{"formula": "Ga3Nd5 (Cr5B3 type, I4/mcm, Z = 4)", "source": "experimental", "unit cell volume": "894.1 Å³, or 27.94 Å³ per atom"}
{"formula": "Cs2AgCeCl6 (elpasolite (cubic K2NaAlF6 type), Fm-3m, Z = 4, powder X-ray diffraction)", "source": "experimental", "unit cell volume": "1298 Å³, or 32.44 Å³ per atom"}
{"formula": "TlHoTe2 (α-NaFeO2 type, R-3m, hexagonal axes, 12 atoms per cell)", "source": "experimental", "unit cell volume": "415.7 Å³, or 34.64 Å³ per atom"}
{"formula": "BaYCuTe3 (Cmcm, Z = 4, diffraction)", "source": "experimental", "unit cell volume": "730.5 Å³, or 30.44 Å³ per atom"}
{"formula": "TmB2C2 (P4/mbm, Z = 2, diffraction)", "source": "experimental", "unit cell volume": "98.57 Å³, or 9.86 Å³ per atom"}
{"formula": "C8H9NO2S (P-1, Z = 2, 200 K, diffraction)", "source": "experimental", "unit cell volume": "412 Å³, or 9.81 Å³ per atom"}
{"formula": "Na4NpO5 (I4/m, Z = 2, 300 K, powder X-ray diffraction)", "source": "experimental", "unit cell volume": "261.9 Å³, or 13.09 Å³ per atom"}
{"formula": "CsAu (Pm-3m, 2 atoms per cell, diffraction)", "source": "experimental", "unit cell volume": "77.42 Å³, or 38.71 Å³ per atom"}
{"formula": "Na4SnTe4 (P212121, Z = 4, diffraction)", "source": "experimental", "unit cell volume": "1169 Å³, or 32.46 Å³ per atom"}
{"formula": "Co2TiGa (L2_1, Fm-3m, Z = 4)", "source": "experimental", "unit cell volume": "200 Å³, or 12.50 Å³ per atom"}
{"formula": "CeRu4B4 (I41/acd, Z = 8, X-ray diffraction)", "source": "experimental", "unit cell volume": "841.6 Å³, or 11.69 Å³ per atom"}
{"formula": "Fe4N (P-43m, Z = 1)", "source": "experimental", "unit cell volume": "54.74 Å³, or 10.95 Å³ per atom"}
{"formula": "K2PtCl4 (H1_5 type, P4/mmm, Z = 1)", "source": "experimental", "unit cell volume": "202.9 Å³, or 28.98 Å³ per atom"}
{"formula": "CaSe (Fm-3m, 8 atoms per cell)", "source": "experimental", "unit cell volume": "207.9 Å³, or 25.99 Å³ per atom"}
{"formula": "Ho2Fe3Si5 (Sc2Fe3Si5 type, P4/mnc, 40 atoms per cell)", "source": "experimental", "unit cell volume": "587.3 Å³, or 14.68 Å³ per atom"}
{"formula": "MnO2 (Cmmm, Z = 4, diffraction)", "source": "experimental", "unit cell volume": "95.55 Å³, or 7.96 Å³ per atom"}
{"formula": "C8H4N4O2Pb (C2221, 76 atoms per cell, 296 K, diffraction)", "source": "experimental", "unit cell volume": "926 Å³, or 12.18 Å³ per atom"}
{"formula": "CrNbN (Z-phase, P4/nmm, Z = 2)", "source": "experimental", "unit cell volume": "68.17 Å³, or 11.36 Å³ per atom"}
{"formula": "VOSO4 (α, P4/n, 14 atoms per cell, powder)", "source": "experimental", "unit cell volume": "160.8 Å³, or 11.48 Å³ per atom"}
{"formula": "TeO2 (P43212, Z = 4, X-ray diffraction)", "source": "experimental", "unit cell volume": "176 Å³, or 14.67 Å³ per atom"}
{"formula": "C5H4S4Br2 (P21/c, Z = 4, 294 K, diffraction)", "source": "experimental", "unit cell volume": "1047 Å³, or 17.46 Å³ per atom"}
{"formula": "NpMo6Se8 (rhombohedral, R-3, 45 atoms per cell, hexagonal axes)", "source": "experimental", "unit cell volume": "921.1 Å³, or 20.47 Å³ per atom"}
{"formula": "C8H5Cl2NO2S4 (P-1, 44 atoms per cell, 293 K, diffraction)", "source": "experimental", "unit cell volume": "645.7 Å³, or 14.67 Å³ per atom"}
{"formula": "Ca4Si3H2O11 (Ama2, Z = 8, 296 K, diffraction)", "source": "experimental", "unit cell volume": "1935 Å³, or 12.09 Å³ per atom"}